[r²SCAN with HSE06 band edges] CaWO₄ (calcium tungsten oxide) (space group I4₁/a), N_{O} center: ε(0/-) − Ev = 2.29 eV, Ec − ε(0/-) = 3.40 eV
[HSE06@PBE] Mg₂SiGeO₆ (space group P1), +1.5% uniaxial strain along [001]: calculated Eg (direct) = 2.595 eV
[r2SCAN meta-GGA] HfNbAl intermetallic (space group Imma): plasma frequency = 3.81 eV, rms Fermi velocity ⟨v_F²⟩^(1/2) = 3.35 ×10⁵ m/s, λ × ρ0 = 12.4 ×10⁻¹⁶ Ω m², lowest plasma frequency ωp = 3.65 eV, maximum plasma frequency = 4.10 eV, ρλ along the most favorable axis = 11.4 ×10⁻¹⁶ Ω m²
[r²SCAN+U] scandium neptunium oxide Sc₆NpO₁₂ (space group R3̄): cell volume per atom = 12 Å³/atom
[HSE06 hybrid DFT] titanium nickel antimonide Ti₃Ni₄Sb₄ (space group I4̄2m), (110) surface plane, terminated by TiNi₂Sb₂ over Ni, from the bulk band edges: surface ionization energy = 4.9 eV
[r2SCAN meta-GGA] Y3Ir2Sn4 (space group C2/m): free-carrier plasma energy without interband screening = 2.82 eV, minimum Drude plasma frequency over polarization directions = 2.11 eV, energy of the lowest plasmon mode = 14.53 eV, total solar absorptance of an opaque surface = 49 %, luminous transmittance T_lum for a 10 nm thin film = 25 %, energy width ΔE of the hyperbolic window = 0.00 eV
[DFT-LDA] rubidium nickel bromide Rb₂NiBr₅ (space group I4mm): net magnetization = 0.1 μ_B/atom
[r²SCAN+rVV10] titanium zinc oxide Ti₃Zn₂O (space group P4₁32), (210) surface plane: surface energy = 2.3 J m-2
[r²SCAN+U] magnesium tungsten oxide MgW₂O₆ (space group Pmn2₁): largest atomic magnetic moment = 0.40 Bohr magnetons, spontaneous magnetization = 0.00 T
[r2SCAN meta-GGA] TaNi₃Pt₄ intermetallic (space group I4/mmm): K0 = 238 GPa
[r2SCAN meta-GGA] La₂Zn₇Al intermetallic (space group P4̄m2), (112) surface plane: non-dissociative NH₃ adsorption energy with the r2SCAN functional = -0.88 eV
[r²SCAN + SOC] Y₂Fe₃Al intermetallic (space group P6₃/mmc): orbital moment per Y atom (M ∥ c) = -0.003 Bohr magnetons
[r²SCAN+U] pyroxmangite (manganese metasilicate), V_{Mn}⁰ center, site 2i at 0.04 0.07 0.1, Mn-rich: total magnetic moment change ΔM = 5 Bohr magnetons
[HSE06 + SOC] BaS₄O₁₃ (space group C2/c), hole transport (remark: The holes are so heavy that they may hop rather than move in bands, which the calculation assumes): Seebeck coefficient at 900 K and a carrier concentration of 1e+18 cm⁻³ = 831 μV K⁻¹, Seebeck coefficient at 900 K and a carrier concentration of 1e+19 cm⁻³ = 632 μV K⁻¹, Seebeck coefficient at 900 K and a carrier concentration of 1e+20 cm⁻³ = 434 μV K⁻¹, Seebeck coefficient at 900 K and a carrier concentration of 1e+21 cm⁻³ = 232 μV K⁻¹
[HSE06 + SOC] LiH2PO2 (space group C2/m), holes: Seebeck coefficient at 600 K and a carrier concentration of 1e+18 cm⁻³ = 792 μV K⁻¹, Seebeck coefficient at 600 K and a carrier concentration of 1e+19 cm⁻³ = 594 μV K⁻¹, Seebeck coefficient at 600 K and a carrier concentration of 1e+20 cm⁻³ = 396 μV K⁻¹, Seebeck coefficient at 600 K and a carrier concentration of 1e+21 cm⁻³ = 200 μV K⁻¹
[r2SCAN meta-GGA] calcium palladium oxide Ca₄PdO₆ (space group R3̄c): formation energy relative to the convex hull = 0.0 meV atom⁻¹, E_coh per atom = 5.22 eV per atom, theoretical density = 4.33 g/cm3
[r2SCAN meta-GGA] zirconium aluminum silicide Zr₂AlSi₂ (space group Immm): K0 = 140 GPa
[r2SCAN meta-GGA] LiNbO₃ (LN) (space group Pca2₁): cell volume per atom = 11 Å³/atom [experimental value: LiNbO3 (R3c): volume 10.63 Å³/atom (293 K, diffraction)]
[r2SCAN meta-GGA] lanthanum platinum gold silicide LaPt₂AuSi (space group P4/nmm): electron occupation of the 5d subshell per lanthanum atom = 2.0, occupied La 5d band center relative to the Fermi level = -3.38 eV, electron occupation of the 4f subshell per lanthanum atom = 0.2, occupied La 4f band center relative to the Fermi level = -2.53 eV, electron occupation of the 5d subshell per platinum atom = 9.0, occupied Pt 5d band center relative to the Fermi level = -3.98 eV
[r2SCAN meta-GGA] 2H-copper indium oxide (space group P6₃/mmc): ε∞ = 4.99, phonon contribution to the static permittivity = 3.23, refraction index = 2.23, optical anisotropy Δn = 0.203, electronic zero-frequency reflectivity R(0) = 0.145, electronic polarizability = 7.45 Å³ per formula unit
[r²SCAN + SOC] PtS₂ (platinum(IV) sulfide) (space group R3̄m) (remark: The undoped crystal's own electrons and holes change the coefficient by 10 μV/K or more up to 10¹⁸ per cm³ at 900 K, and the second set's often at heavier doping and lower temperature too. Those values hang on the gap, and on giving electrons and holes the same relaxation time. r2SCAN usually makes a gap too narrow. HSE06 gives these bands a gap of 2.11 eV): S (undoped, 900 K) = -475 μV K⁻¹
[r²SCAN+rVV10] MgTe (magnesium telluride) (space group I4/m): formation energy relative to the convex hull = 111 meV atom⁻¹, E_coh per atom = 3.08 eV per atom, theoretical density = 3.23 g/cm3, formation enthalpy with spin-orbit coupling = -0.909 eV per atom [experimental value: MgTe (phase not stated): cohesive energy 132 kcal/mol (four-coordinate structure); MgTe (wurtzite (B4), P63mc): formation enthalpy -208 kJ/mol (298 K); MgTe (β, wurtzite, P63mc): density 3.81 g/cm³]
[r²SCAN+rVV10] YAg2SnCl8 (space group P2/m): wavelength at the reflectance minimum = 660 nm, reflectivity at the dip wavelength = 7 %
[r2SCAN meta-GGA] zirconium tin oxide ZrSnO₄ (space group C2/c): electron effective mass at 2° from the c axis = 0.47 m0, electron eff. mass (2° off the (100) normal) = 0.73 m0, electron m* (∥ b) = 2.3 m0